First-principles data

[r²SCAN+rVV10] BaCaSnSb2 in Cmc21: main component V_zz of the EFG tensor at Ba = 3.30 ×10²¹ V/m², (V_xx − V_yy)/V_zz at the Ba site = 0.56, magnitude of the Ba quadrupole coupling constant = 18.8 MHz, Ba NQR frequency ν_NQR (highest line) = 9.89 MHz, main component V_zz of the EFG tensor at Ca = -1.47 ×10²¹ V/m², (V_xx − V_yy)/V_zz at the Ca site = 0.65
[DFT-r2SCAN] Cu₅Pd₄ in I4/mmm: ρλ along the worst axis = 9.93 ×10⁻¹⁶ Ω m²
[HISS] AlInCu₂S₄ in I-42m, -1.5% uniaxial strain along [001]: calculated min. direct gap = 2.416 eV, elastic strain energy = 0.789 meV/atom, uniaxial stress (tension positive) = -0.844 GPa
[DFT-r2SCAN] Ga₃AsSb₂ in P3m1: lowest optical-branch frequency at the BZ center (negative for an imaginary mode) = 44.26 cm-1, average lattice thermal conductivity at 300 K = 21.74 W/(m K), phonon thermal conductivity κ_ph in the plane normal to c at 300 K = 22.25 W/(m K), κ_ph ∥ c at 300 K = 20.73 W/(m K), average κ_L at 300 K (isotopically pure) = 22.19 W/(m K)
[DFT-HSE06] TaZrVO₆ in P4₂nm: calculated energy gap = 2.86 eV
[rVV10] Al₄Ni₃Rh in P4/mmm (remark: without LO-TO splitting): maximum zone-center phonon frequency (no LO-TO splitting) = 381 cm-1
[DFT-r2SCAN] Al₃ScY₂ in P4/mmm: G-modulus = 41.7 GPa, Young's modulus = 104 GPa, Poisson's ratio = 0.25, crystal density = 3.83 g/cm³, bulk modulus B = 69.5 GPa, universal anisotropy = 3.5
[DFT-r2SCAN] SnRh(1 0 0) surface in P2₁3: E_surf = 1.09 J/m^2
[r²SCAN+U] Mg2NiO4 in Imma, at 600 K: frequency at which the normalised accumulated lattice thermal conductivity reaches 50% = 105 cm-1, frequency at which the normalised accumulated lattice thermal conductivity reaches 90% = 283 cm-1
[DFT-r2SCAN] ErNi4Au in F-43m: magnitude of the Ni spin magnetic moment with spin-orbit coupling, excluding 4f moments = 0.34 μB, total spin moment without the 4f contribution (with SOC) = 1.11 μB per formula unit
[DFT-r2SCAN] IrNiSi(0 1 3) surface in Pnma, no spin: vacuum work function = 5.01 eV
[SCAN] beta-MnS in F-43m: cell volume per atom = 21.1 Å³ per atom; vs observed: volume 21.95 Å³/atom (diffraction)
[DFT-r2SCAN] Ba2SrZn6 in P6/mmm: bare Drude plasma energy = 4.46 eV, lowest bulk plasmon energy = 9.79 eV, −Re(ε)/Im(ε) at a wavelength of 633 nm = 1.3, fraction of incident sunlight absorbed by an opaque specimen = 31 %, T_vis of a 10 nm film = 49 %, energy width ΔE of the hyperbolic window = 0.00 eV
[DFT-r2SCAN] BaZn₂As₂O₈ in R-3: main component V_zz of the EFG tensor at Ba = 9.79 ×10²¹ V/m², (V_xx − V_yy)/V_zz at the Ba site = 0.00, magnitude of the Ba quadrupole coupling constant = 55.9 MHz, Ba NQR frequency ν_NQR (highest line) = 27.9 MHz, main component V_zz of the EFG tensor at Zn = -0.90 ×10²¹ V/m², (V_xx − V_yy)/V_zz at the Zn site = 0.00
[DFT-r2SCAN] SrN2 in C2/c: second-order elastic constant C46 = 25.5 GPa
[DFT-r2SCAN] W₄Na₂O₁₃ in C2/m: number of electrons in occupied 5d states per W atom = 3.0, mean energy of the filled tungsten 5d states measured from the valence band edge = -4.46 eV, number of electrons in occupied 2p states per O atom = 4.8, mean energy of the filled oxygen 2p states measured from the valence band edge = -2.75 eV
[DFT-r2SCAN] ZnCdMg₆O₈ in P4/mmm: G-modulus = 105 GPa, Young's modulus = 261 GPa
[r²SCAN+rVV10] CuIrSr₆ in C2/m: Sr–Ir nearest-neighbor distance = 2.91 angstrom, Sr–Cu nearest-neighbor distance = 3.07 angstrom
[r²SCAN+rVV10] tetragonal CdAs₂(100) with a hexagonal Ru(0001) overlayer (remark: this method failed a lab check: work of separation): interfacial work of separation = 3.05 J/m^2
[DFT-r2SCAN] Sc2MgCo2 in P4/mbm: calculated energy gap = 0.00 eV
[DFT-r2SCAN] half-Heusler BiIrHf in F-43m: imaginary part of the interband dielectric function at 3 eV = 23, imaginary part of the interband dielectric function at 5 eV = 18
[DFT-HSE06] CdSiN₂ in I-42d: calculated energy gap = 3.01 eV
[DFT-PBEsol] MoVN in P4/nmm: lowest optical-branch frequency at the BZ center (negative for an imaginary mode) = 151.9 cm-1
[DFT-r2SCAN] Ti₂Zr₃Pb₅O₁₅ in R3m: cell volume per atom = 13.8 Å³ per atom